First-principles data

Within r2SCAN, O7P2V (space group #2) (remark: the magnetic order is undecided) is found to have a total magnetic moment per atom of 0.10 μB per atom.
BaCaCoF6 (space group P-31c) was studied in r²SCAN+U shifted to the HSE06 gap, where its n_∞ equals 1.45, its electronic dielectric constant equals 2.11, its n at 589 nm equals 1.46, its birefringence Δn at long wavelengths equals 0.010, its birefringence Δn at 589 nm equals 0.010 and its Abbe's number equals 84.
HfO4Sr2 (space group #138) was studied in r2SCAN, where its Fröhlich coupling constant α for electrons equals 2.58, its e⁻ polaron binding energy equals 175 meV, its effective mass of the electron polaron equals 1.1 mₑ and its average LO phonon energy equals 65 meV.
Within HSE06, cubic MgO2 ((001) in-plane biaxial strain of -4.5%) is found to have a calculated direct gap E_g,dir of 6.798 eV, a strain energy of 39.73 meV/atom and a ⟨σ_∥⟩ (tension positive) of -16.07 GPa. Experimentally, MgO2 (Pa-3) has an optical gap of 4.41 eV (nanostructure, UV-Vis absorption).
Within r2SCAN, InNb6S8 (space group P-3) is found to have an average Bader volume per In atom of 27.2 Å^3, an average Bader volume per Nb atom of 13.3 Å^3 and an average Bader volume per S atom of 21.0 Å^3.
Within HSE06+BSE, FLiO2Se (space group #11) is found to have a binding energy of the lowest Q = 0 exciton of 2.755 eV and a spectral position of the lowest-energy bright exciton of 2.323 eV.
Si on N's site in CuC3NH4I (space group P-1) was studied in r²SCAN+rVV10 with HSE06 band edges, where its 0–0 transition energy for hole capture starting from charge state -1 equals 1.19 eV, its relaxation energy for hole capture in charge state -1 equals 0.21 eV and its emission peak energy for radiative hole capture in charge state -1 equals 0.97 eV.
Within HSE06, CdFe2PSi (space group #107) (remark: without LO-TO splitting) is found to have an ω_max(Γ) of 444 1/cm.
BaMg2P2 (space group #164) was studied in an optimally tuned hybrid with spin-orbit coupling, where its calculated bandgap equals 2.02 eV.
Within r2SCAN, CeCu2Si2 (space group #139) is found to have a slope of ln(magnetic moment) vs. ln(volume) of 1.23 and an inverse volume compressibility of 113 GPa. Experimentally, it has a bulk modulus of 120 GPa.
MgO3Si post-perovskite (space group #63) (sheared by +1.12% between the [010] and [100] axes) was studied in r2SCAN, where its calculated direct gap E_g,dir equals 6.022 eV. As measured, unstrained MgO3Si (enstatite, Pbca) has a band gap of 8.8 eV (300 K, normal-incidence specular reflectance).
Within r2SCAN, ZnCO3 (space group Pnma) is found to have an rms displacement of O along the a axis at 298 K of 0.101 Å, an O rms displacement from equilibrium along b, ⟨u_b²⟩^(1/2), at 298 K of 0.086 Å and an rms displacement of O along c at 298 K of 0.090 Å.
Within r2SCAN, Pd2Th5 (space group #15) is found to have a density ρ of 11.34 g/cm^3, a decomposition energy (negative if stable) of 55 meV/atom, a crystal binding energy relative to isolated atoms of 5.80 eV per atom and a DOS at E_F of 1.10 per eV per atom.
BiPt4Sn3Sr2 (space group #115) was studied in r2SCAN, where its real part ε_1 of the complex permittivity for 633 nm light equals -9.0 and its imaginary permittivity ε″ at 633 nm equals 14.
Within r2SCAN, LaSn2 (space group Cmmm) is found to have an interband imaginary permittivity ε″ at 0.5 eV of 67, an interband imaginary permittivity ε″ at 0.75 eV of 51, an interband imaginary permittivity ε″ at 1 eV of 35, an interband imaginary permittivity ε″ at 1.25 eV of 27, an interband imaginary permittivity ε″ at 1.5 eV of 24 and an interband imaginary permittivity ε″ at 2 eV of 16.
Within r²SCAN+rVV10, Al3K3Mn5O18Sb (space group #1) is found to have a calculated bandgap of 0.61 eV.
Hf4Ru5Zn (space group P4/mmm) (at 15 GPa) was studied in r2SCAN, where its lattice constant a equals 3.149 Å, its lattice parameter c equals 15.30 Å, its density ρ equals 14.07 g/cm^3, its average nearest-neighbor distance equals 2.676 Å, its smallest first-neighbour distance of zinc equals 2.615 Å and its maximum first-shell Zn–neighbour separation r_max equals 3.149 Å.
Within r2SCAN, the 119Sn Mössbauer spectrum of CaAuSn (space group Pnma) is found to have an average Mössbauer isomer shift (IS) referenced to CaSnO3 or SnO2 of 1.85 mm/s.
Li3Rh2S6U (space group #12) was studied in r²SCAN shifted to the HSE06 gap, where its refractive index for 589 nm light polarised parallel to the b-axis equals 1.97, its real part of the refractive index for E ∥ a at 589 nm equals 2.03 and its index of refraction at 589 nm for light polarized perpendicular to the ab-plane equals 2.94.
AlAsO4 (space group #82) was studied in r2SCAN, where its powder SHG coefficient equals 0.92 pm/V, its largest nonlinear optical coefficient d with fundamental and second harmonic polarised in the same direction equals 1.26 pm/V and its Miller's rule coefficient Δ equals 0.424 pm/V.
Within r2SCAN, xenotime O4PTm is found to have a n(Tm 5d) per atom summed over filled states of 1.2, an occupied Tm 5d band centre relative to the VBM of -3.48 eV, a n(P 3p) per atom summed over filled states of 1.0, an occupied P 3p band centre relative to the VBM of -5.11 eV, a n(O 2p) per atom summed over filled states of 5.0 and an occupied O 2p band centre relative to the VBM of -2.67 eV.
Co2Ga3Zr (space group #63) was studied in r2SCAN, where its total magnetic moment per atom equals 0.00 μB per atom.
GaMgZn (space group #216) was studied in GAM, where its C44 equals 21.67 GPa, its orientationally averaged unscreened plasma frequency equals 7.178 eV, its mean ρ_0 × λ over crystal directions equals 10.52 10⁻¹⁶ Ω m², its Hill-averaged Poisson ratio equals 0.313, its speed of sound (longitudinal, polycrystalline) equals 3.734 km/s and its aggregate shear-wave velocity V_S equals 1.948 km/s.
Within PBEsol, Au2C2Fe3Mn (space group #6) is found to have a mixing energy relative to Mn2AuC and Fe2AuC in the R-3m structure of -4.112 meV/atom, a Hill-averaged Poisson ratio of 0.322, a speed of sound (longitudinal, polycrystalline) of 5.221 km/s, an aggregate shear-wave velocity V_S of 2.675 km/s and a θ_D from the mean sound velocity of 397.8 K.
Within r2SCAN, MnMoP (space group #62) is found to have a V_zz(Mo) of -5.24 ×10²¹ V/m², an EFG asymmetry parameter η at the Mo site of 0.31, an absolute value of the nuclear quadrupole coupling constant of molybdenum of 2.79 MHz, a highest NQR transition frequency for Mo of 0.820 MHz, a V_zz(Mn) of -2.30 ×10²¹ V/m² and an EFG asymmetry parameter η at the Mn site of 0.50.
Within r2SCAN, Ba5In5O12 (space group #2) is found to have a n(Ba 5p) per atom summed over filled states of 5.9, a mean energy of the filled barium 5p states measured from the Fermi level of -13.01 eV, a n(In 5s) per atom summed over filled states of 0.7, a mean energy of the filled indium 5s states measured from the Fermi level of -6.81 eV, a n(In 5p) per atom summed over filled states of 0.8 and a mean energy of the filled indium 5p states measured from the Fermi level of -4.77 eV.
A (110)-oriented surface of Te4Ti5 (space group #87) was studied in r2SCAN (remark: on (110), next to Ti), where its dissociative chemisorption energy of NH3 with fragments on neighbouring sites at the r²SCAN level equals 0.34 eV.
Ti4Rh5Al (space group P4/mmm) was studied in r2SCAN, where its atomic volume equals 14.4 Å^3/atom.
Within r²SCAN + SOC, TiCo6As4 (space group P-6m2) is found to have an orbital contribution to the Ti magnetic moment with spins oriented along the c axis of -0.015 μB.
Within r2SCAN, Al2CoTi (space group #123) is found to have a compression modulus of 128 GPa.
Within optB88-vdW, NbPd2 (space group #139) (remark: doubtful: it includes the strain energy of another functional's geometry) is found to have a formation energy from the elements of -0.36 eV per atom.
InLiSe2 (space group #33) (absolute temperature 300 K) was studied in r²SCAN+rVV10, where its size of cubic forces relative to harmonic forces in per cent for classical thermal motion equals 23, its 100 × τ_4ph⁻¹/τ_total⁻¹ for heat-carrying modes equals 17 and its Wigner coherence term as a percentage of total κ_L equals 2.